Calculated properties

Compound	Symmetry	observed	Theory	Result
theta-copper dialuminide (CuAl2)	I4/mcm	density 4.42 g/cm³ (khatyrkite, calculated from X-ray cell, natural crystal with minor Zn)	r2SCAN	ΔE_hull 52 meV/atom; cohesive energy per atom 3.85 eV atom⁻¹; total DOS at the Fermi energy 0.32 per eV per atom; band value of the electronic specific heat coefficient 2.28 mJ/(mol K²); mass density 4.52 g cm⁻³
Ba2GePdRh	P4/nmm	-	r2SCAN	ΔE_hull 52 meV/atom; cohesive energy per atom 4.14 eV atom⁻¹; total DOS at the Fermi energy 0.37 per eV per atom; band value of the electronic specific heat coefficient 4.35 mJ/(mol K²); mass density 6.30 g cm⁻³
LiY3S4	Pm-3m	-	r2SCAN	ΔE_hull 0.0 meV/atom; cohesive energy per atom 5.45 eV atom⁻¹; total DOS at the Fermi energy 0.21 per eV per atom; band value of the electronic specific heat coefficient 3.92 mJ/(mol K²); mass density 4.04 g cm⁻³
HfPd3	Pm-3m	HfPd3 (P63/mmc): formation enthalpy -354 kJ/mol	r2SCAN	ΔE_hull 16 meV/atom; cohesive energy per atom 5.53 eV atom⁻¹; total DOS at the Fermi energy 0.13 per eV per atom; band value of the electronic specific heat coefficient 1.20 mJ/(mol K²); mass density 13.1 g cm⁻³; heat of formation with spin-orbit effects included -0.866 eV atom⁻¹
Rh9SrY2	R-3m	-	r2SCAN	ΔE_hull 0.0 meV/atom; cohesive energy per atom 5.39 eV atom⁻¹; total DOS at the Fermi energy 0.97 per eV per atom; band value of the electronic specific heat coefficient 27.4 mJ/(mol K²); mass density 9.47 g cm⁻³
YNiTe2	P2/m	-	r²SCAN+rVV10	ΔE_hull 133 meV/atom; cohesive energy per atom 4.54 eV atom⁻¹; total DOS at the Fermi energy 0.42 per eV per atom; band value of the electronic specific heat coefficient 3.96 mJ/(mol K²); mass density 6.47 g cm⁻³; heat of formation with spin-orbit effects included -0.966 eV atom⁻¹
CrIr2Sb2Sc	Pmn21	-	r2SCAN	ΔE_hull 13 meV/atom; cohesive energy per atom 5.10 eV atom⁻¹; total DOS at the Fermi energy 0.61 per eV per atom; band value of the electronic specific heat coefficient 8.70 mJ/(mol K²); mass density 10.12 g cm⁻³; heat of formation with spin-orbit effects included -0.611 eV atom⁻¹
CrTa2Te2Se4	Pc	-	r²SCAN+rVV10	ΔE_hull 62 meV/atom; cohesive energy per atom 4.72 eV atom⁻¹; total DOS at the Fermi energy 0.39 per eV per atom; band value of the electronic specific heat coefficient 8.37 mJ/(mol K²); mass density 7.71 g cm⁻³; heat of formation with spin-orbit effects included -0.694 eV atom⁻¹
AsFeO	P21/c	-	r2SCAN	ΔE_hull 405 meV/atom; cohesive energy per atom 4.04 eV atom⁻¹; total DOS at the Fermi energy 0.21 per eV per atom; band value of the electronic specific heat coefficient 1.47 mJ/(mol K²); mass density 6.15 g cm⁻³
Ag5ZnIn	P4/mmm	-	r2SCAN	ΔE_hull 87 meV/atom; cohesive energy per atom 2.56 eV atom⁻¹; total DOS at the Fermi energy 0.33 per eV per atom; band value of the electronic specific heat coefficient 5.39 mJ/(mol K²); mass density 9.26 g cm⁻³
monoclinic NiCo2Se4	C2/m	-	r2SCAN	ΔE_hull 53 meV/atom; cohesive energy per atom 3.77 eV atom⁻¹; total DOS at the Fermi energy 0.33 per eV per atom; band value of the electronic specific heat coefficient 5.46 mJ/(mol K²); mass density 7.00 g cm⁻³
HfZrPtCu	Amm2	-	r2SCAN	ΔE_hull 23 meV/atom; cohesive energy per atom 6.08 eV atom⁻¹; total DOS at the Fermi energy 0.70 per eV per atom; band value of the electronic specific heat coefficient 6.60 mJ/(mol K²); mass density 12.07 g cm⁻³; heat of formation with spin-orbit effects included -0.675 eV atom⁻¹